First-principles data

r2SCAN gives Au₄Mg₂LaCa in R3̄m an atomic volume of 22.6 Å^3/atom.
r2SCAN predicts that Bi₂In₆Ca₃Sb in C2/m has an atomic volume of 27.7 Å^3/atom.
r2SCAN gives OsRuReB₆ in Amm2 an atomic volume of 9.0 Å^3/atom.
r2SCAN+rVV10 gives CdGaSbTe in R3m an atomic volume of 31.3 Å^3/atom.
r2SCAN predicts that cesium silver indium chloride double perovskite has an atomic volume of 29.0 Å^3/atom. Experimentally, Cs2AgInCl6 (Fm-3m) has a volume of 28.68 Å³/atom (213 K, diffraction).
r2SCAN predicts that Cu₂BaGeS₄ in P3₁21 has an atomic volume of 21.6 Å^3/atom. Experimentally, Cu2BaGeS4 (P31) has a volume of 21.65 Å³/atom (diffraction).
r2SCAN+rVV10 predicts that Bi₂NiSr in C2/m has an atomic volume of 27.2 Å^3/atom.
LDA predicts that Pd₂Te in P6₃/mmc has an atomic volume of 18.4 Å^3/atom.
r2SCAN+rVV10 predicts that WSeBr2I2 in P1 has an atomic volume of 33.9 Å^3/atom.
r2SCAN predicts that NaLi3Te2 in P-4m2 has an atomic volume of 25.3 Å^3/atom.
r2SCAN gives RbEr(SeO3)Cl2 in P21/c an atomic volume of 23.7 Å^3/atom.
rVV10 predicts that C₅H₄O₃ in P2₁/c (at 8 GPa) has an atomic volume of 7.6 Å^3/atom. When C5H4O3 (P21/c) at ambient pressure is measured, the volume is 10.32 Å³/atom (293 K, diffraction).
MACE-MPA-0 (machine-learned potential) predicts that AlInS₃ in R3c has an atomic volume of 19.8 Å^3/atom.
PBEsol gives CsCl-type iron monoaluminide (uniaxial strain ε = +1% along [110]) an atomic volume of 11.6 Å^3/atom. In experiments on unstrained FeAl (Pm-3m), the volume is 12.32 Å³/atom (diffraction).
r2SCAN predicts that La3Pt4Ga2 in C2/m has an atomic volume of 22.3 Å^3/atom.
HSE06 gives rutile SnO2 in P42/mnm an atomic volume of 12.0 Å^3/atom. As measured, it has a volume of 11.92 Å³/atom (diffraction).
PBEsol gives Ba4Pt2ZnCuSb4 in Imm2 (-3% uniaxial strain along [001]) an atomic volume of 28.6 Å^3/atom.
r2SCAN gives Sc₄MgC₂S in P6̄m2 an atomic volume of 17.6 Å^3/atom.
vdW-DF-cx gives InBr (indium(I) bromide) in Cmcm an atomic volume of 30.8 Å^3/atom. Experiment gives InBr (Cmcm) a volume of 32.67 Å³/atom (diffraction).
PET-OMat-S (machine-learned potential) gives BaPdSi2Ge in Fmm2 an atomic volume of 21.0 Å^3/atom.
HSE06 predicts that Cd₃Mg₂S₄Se in R3m has an atomic volume of 25.0 Å^3/atom.
r2SCAN gives Al (aluminum) in Immm an atomic volume of 17.1 Å^3/atom. In the lab, Al (Fm-3m) shows a volume of 16.60 Å³/atom (diffraction).
PBEsol predicts that InGa5P3Bi3 in P3m1 has an atomic volume of 26.4 Å^3/atom.
r2SCAN+rVV10 gives Cd3Ge5Cl16 in Cm an atomic volume of 27.4 Å^3/atom.